We ran r2SCAN+U on LiAc4Ti3O12 (P-1) and found that its distance between the nearest titanium and oxygen atoms is 1.92 Å, its distance between the nearest lithium and oxygen atoms is 2.09 Å and its distance between the nearest actinium and oxygen atoms is 2.52 Å.
When unstrained BaZn2As2 (tetragonal ThCr2Si2-type (beta), I4/mmm) is measured, the band gap is 0.23 eV (ceramic, four-probe dc conductivity). We ran LDA on BaZn₂As₂ (P-3m1, No. 164) (+1% (0001) biaxial strain) and found that its calculated band-gap energy is 0.2 eV.
We ran r2SCAN+rVV10 on C₈H₇NO₄S (P-1, No. 2) and found that its energy above hull (E_hull) is 351 meV atom⁻¹, its crystal binding energy relative to isolated atoms is 4.89 eV/atom and its theoretical density is 1.72 g/cc.
We ran r2SCAN+rVV10 and r2SCAN on montroydite (HgO) (Pnma) and found that its Frohlich constant for electrons is 1.90, its electron polaron binding energy is 72 meV, its electron polaron effective mass is 1.5 m₀, its hole Fröhlich coupling constant is 1.88, its E_b (hole polaron) is 73 meV and its hole polaron effective mass is 2.4 m₀.
When the cubic BaF₂(111)/orthorhombic CsCuO(010) heterointerface, coincidence cell 3 is calculated with r2SCAN+rVV10 with HSE06 band edges, the hole barrier from the film into the substrate is -4.93 eV and the electron barrier from the substrate into the film is 1.72 eV.
We ran r2SCAN+rVV10 with HSE06 band edges on Pr(Bi) in BiSbTe₃ (P2/m, No. 10) (in the growth environment that most promotes this defect) and found that its ΔH_f (E_F = E_VBM + E_g/2) is 0.60 eV.
When NiPd₃Ge₂ (Ibam, No. 72) is calculated with r²SCAN, the distance between the nearest nickel and germanium atoms is 2.38 Å and the distance between the nearest palladium and germanium atoms is 2.43 Å.
When ordered Ga₁.₅Al₀.₅PN (Cmm2, No. 35) is calculated with r²SCAN, the atomic volume is 15 Å³ per atom.
We ran HSE on LaSeO₃Cl (P2₁/m, No. 11) (remark: without LO-TO splitting) and found that its highest Γ-point phonon frequency is 884 cm^-1.
When P-3m1 Pr2O2S(01-11) on Pnma PbBr2(101) is calculated with r2SCAN+rVV10 with HSE06 band edges (remark: 4f levels left out), the hole barrier from the film into the substrate is 0.896 eV and the electron barrier from the substrate into the film is 1.26 eV.
We ran r²SCAN on the LiCr₄N₅(31-2) surface (C2/m, No. 12) and found that its E_vac − E_F is 4.2 eV.
When In₂Al₂PBi₃ (P3m1, No. 156) is calculated with SOGGA, the lowest zone-centre optic mode frequency (negative when imaginary) is 19.28 cm^-1.